First-principles data

With PET-OMat-S+D3(BJ) (machine-learned potential), we obtain for ZnCsPS4 in #82 a volume of 29.3 Å³/atom. Calculations on NaSbS2 in #13 with r²SCAN yield a volume of 23.8 Å³/atom. Experiment gives NaSbS2 (P-1) a volume of 23.95 Å³/atom (diffraction). With r²SCAN, we obtain for Zn12Ag3IrRh8 in #139 a volume of 13.7 Å³/atom. With PBEsol, we obtain for cubic BAs in #216 (at a pressure of 3 GPa) a volume of 13.4 Å³/atom. As measured, BAs (F-43m) at ambient pressure has a volume of 13.63 Å³/atom (diffraction). Calculations on NiAs-type VP with PBE yield a volume of 13.4 Å³/atom. In experiments on VP (P63/mmc), the volume is 13.62 Å³/atom (diffraction). Calculations on Cd4Sr in #139 with r²SCAN yield a volume of 26.8 Å³/atom. Calculations on OsCaCs2H6 in #225 with r2SCAN+rVV10 yield a volume of 14.9 Å³/atom. Calculations on L11 CuNi with optB88-vdW yield a volume of 11.3 Å³/atom. With HSEsol, we obtain for AgBr2 in #12 a volume of 26.9 Å³/atom. With PBE, we obtain for rock salt LiCl in #225 a volume of 17.1 Å³/atom. Measurements on it find a volume of 17.00 Å³/atom (diffraction). Calculations on AuNaS2 in #12 with r2SCAN+rVV10 yield a volume of 22.2 Å³/atom. Calculations on Be8Fe4Sc in #139 with PBE yield a volume of 10.3 Å³/atom. With r²SCAN, we obtain for Be2Mn2Th in #139 a volume of 16.4 Å³/atom. With Stillinger-Weber (force field), we obtain for zinc-blende ZnSe in F-43m (at 1 GPa) a volume of 22.4 Å³/atom. In the lab, ZnSe (F-43m) at ambient pressure shows a volume of 22.55 Å³/atom (diffraction). With r²SCAN, we obtain for Li2TlIn in F-43m a volume of 20.7 Å³/atom. With HSE06, we obtain for HgBaO2 in #194 a volume of 23.6 Å³/atom. In experiments on HgBaO2 (P6322), the volume is 20.59 Å³/atom (diffraction). Calculations on HfNiIr2 in Fm-3m with r²SCAN yield a volume of 15.2 Å³/atom. Calculations on IrLaGe in #129 with PBE yield a volume of 22.3 Å³/atom. With r²SCAN, we obtain for LiAgS in P42/ncm a volume of 18.9 Å³/atom. With r2SCAN+rVV10, we obtain for PdCa2Br6 in #12 a volume of 29.7 Å³/atom. Calculations on Sc2Se3 in #71 with r²SCAN yield a volume of 24.5 Å³/atom. Calculations on ZnLiP in #216 with r²SCAN yield a volume of 15.5 Å³/atom. Measurements on it find a volume of 16.08 Å³/atom (diffraction). With r2SCAN+rVV10, we obtain for InLiGeS4 in #82 a volume of 23.4 Å³/atom. With Stillinger-Weber (force field), we obtain for ordered ZnSe0.5S0.5 in #156 (superlattice period 4 + 4) a volume of 21.3 Å³/atom.